Calculated properties

r2SCAN run on L12 Pd3Y in Pm-3m, #221 finished: main component Vzz of the EFG tensor at Y = 0.00 ×10²¹ V/m²
HSE06 run on Mg2Ge3O8 in C2/m, #12 finished: computed Eg = 5.35 eV
HSE06 run on P5N6H5Cl8O2 in P-1, #2 finished: computed Eg = 5.54 eV
HSE06 run on Al2O3, Sn migration by the interstitial mechanism, corundum, charge 0 (remark: In r2SCAN a form with the displaced host atom further from the guest, or the host further rearranged, lies up to 0.4 eV below the lowest compact form; this method missed its lab check) finished: 3D migration barrier = 2.19 eV
r²SCAN+U+rVV10 run on CsW3Cl9 in P-3, at 600 K finished: lattice thermal conductivity κL of an individual 100 nm crystallite along the a axis = 0.32 W/(m K), κL ∥ b (within one 100 nm grain) = 0.32 W/(m K), κL along c in a single 100 nm grain = 0.30 W/(m K)
PBEsol run on Cu3Se2 in R32, #155, ε_biax = +1.2% in the (0001) plane finished: cell volume per atom = 16.3 A^3/atom; vs experimental value: unstrained Cu3Se2 (P-421m): volume = 17.54 Å³/atom (diffraction)
r²SCAN+rVV10 and r²SCAN run on BeCN2 in Cm, #8 (remark: signs depend on the cell's orientation) finished: piezoelectric strain coefficient d11 = -6.8 pC/N, piezoelectric strain coefficient d12 = 0.1 pC/N, piezoelectric strain coefficient d13 = 0.7 pC/N, piezoelectric strain coefficient d15 = 0.1 pC/N, piezoelectric strain coefficient d24 = 0.5 pC/N, piezoelectric strain coefficient d26 = 3.8 pC/N
r²SCAN+rVV10 with HSE06 band edges run on AlSb(110)/CdSnAs2(110) heterostructure (remark: not checked against measurements) finished: VBM of AlSb relative to CdSnAs2 = 0.10 eV, CBM of AlSb relative to CdSnAs2 = 1.46 eV
HSE06+SOC run on ZrBa4O6 in R-3c, #167, conduction electrons (remark: The electrons are so heavy that they may hop rather than move in bands, which the calculation assumes) finished: S at carrier concentration 1e+18 cm⁻³ and T = 600 K = -791 uV/K, S at carrier concentration 1e+19 cm⁻³ and T = 600 K = -593 uV/K, S at carrier concentration 1e+20 cm⁻³ and T = 600 K = -394 uV/K, S at carrier concentration 1e+21 cm⁻³ and T = 600 K = -191 uV/K
r²SCAN+rVV10 run on Tl5Ag3P4S12 in C2/c, #15 finished: average volume of thallium atoms by Bader partitioning = 29.7 Å³, average volume of silver atoms by Bader partitioning = 20.4 Å³, average volume of phosphorus atoms by Bader partitioning = 11.0 Å³, average volume of sulfur atoms by Bader partitioning = 26.6 Å³
r2SCAN run on PdRh2YB in P4/mmm, #123 finished: CIELAB lightness = 81, CIELAB a* = -2, CIELAB b* (+ yellow, − blue) = 2, metric chroma C*ab = 3
HSE06 run on ordered Mg0.4Cd0.6S in Imm2, #44, ε_biax = +2% in the (100) plane finished: computed minimum direct energy gap = 2.588 eV
r²SCAN+D3(BJ) run on ordered TaSe1.5Te0.5 in P-6m2, #187 finished: unit cell dimension a = 3.499 Å, cell parameter along the c axis = 26.50 Å
r²SCAN+rVV10 run on Pd(001)/Pt-terminated PtCoO2(0001) (delafossite type) interface finished: work of separation W_sep = 4.73 J/m2, work of adhesion (capped at twice the metal surface energy) = 4.20 J/m2, equilibrium contact angle = 0 °, film–substrate separation = 2.24 Å
HSE06 with r²SCAN's spin-orbit shift run on PtSSe/Mo0.25W0.75Te2 vdW heterojunction finished: computed energy gap of Mo0.25W0.75Te2 = 1.223 eV, computed energy gap of PtSSe = 2.111 eV
r2SCAN run on Pd4Zr2HfAs4 in Pm, #6 finished: elastic stiffness constant C44 = 57.0 GPa, elastic stiffness constant C55 = 50.3 GPa, elastic stiffness constant C66 = 71.1 GPa, elastic stiffness constant C15 = 1.3 GPa, elastic stiffness constant C25 = 1.8 GPa, elastic stiffness constant C35 = 5.7 GPa
r²SCAN+SOC run on ordered CdTe0.2S0.8 in I-4m2, #119, conduction electrons (remark: The undoped crystal's own electrons and holes change the coefficient by 10 μV/K or more up to 10¹⁸ per cm³ at 900 K, and the second set's often at heavier doping and lower temperature too. Those values hang on the gap, and on giving electrons and holes the same relaxation time. r2SCAN usually makes a gap too narrow. HSE06 gives these bands a gap of 1.21 eV) finished: S at carrier concentration 1e+18 cm⁻³ and T = 900 K = -372 uV/K, S at carrier concentration 1e+19 cm⁻³ and T = 900 K = -205 uV/K, S at carrier concentration 1e+20 cm⁻³ and T = 900 K = -74 uV/K
r²SCAN+rVV10 run on AcTeCl in Pnma finished: mh* (∥ c) = 0.57 m_e, b-axis hole mass mh,b = 1.3 m_e, hole effective mass along [100] = 3.5 m_e
r2SCAN run on CuIr3La2Si4 in P-4m2, #115 finished: ε″ (interband, 0.5 eV) = 69, ε″ (interband, 0.75 eV) = 68, ε″ (interband, 1 eV) = 36, ε″ (interband, 1.25 eV) = 34, ε″ (interband, 1.5 eV) = 21, ε″ (interband, 2 eV) = 12
r2SCAN run on GaPt3 in I4/mcm, #140 finished: ρλ product along the least favorable axis = 15.7 ×10⁻¹⁶ Ω m²
r2SCAN run on Sr2ZnGe2OS6 in P-421m finished: main component Vzz of the EFG tensor at O = 10.1 ×10²¹ V/m², O-site field-gradient asymmetry parameter = 0.72, magnitude of CQ(O) = 6.27 MHz, highest-frequency O NQR line = 1.74 MHz
r2SCAN run on Al3Zn5Sr2 in P-4m2, #115 finished: ρλ product along the least favorable axis = 20.2 ×10⁻¹⁶ Ω m²
HSE06+SOC run on Sb2S3 in P-1, electrons finished: S at carrier concentration 1e+18 cm⁻³ and T = 300 K = -459 uV/K, S at carrier concentration 1e+19 cm⁻³ and T = 300 K = -264 uV/K, S at carrier concentration 1e+20 cm⁻³ and T = 300 K = -102 uV/K, S at carrier concentration 1e+21 cm⁻³ and T = 300 K = -30 uV/K
HSE06 run on ordered Cs0.5Na0.5MgSb in P-3m1, #164 finished: Debye characteristic temperature from elastic data = 209.8 K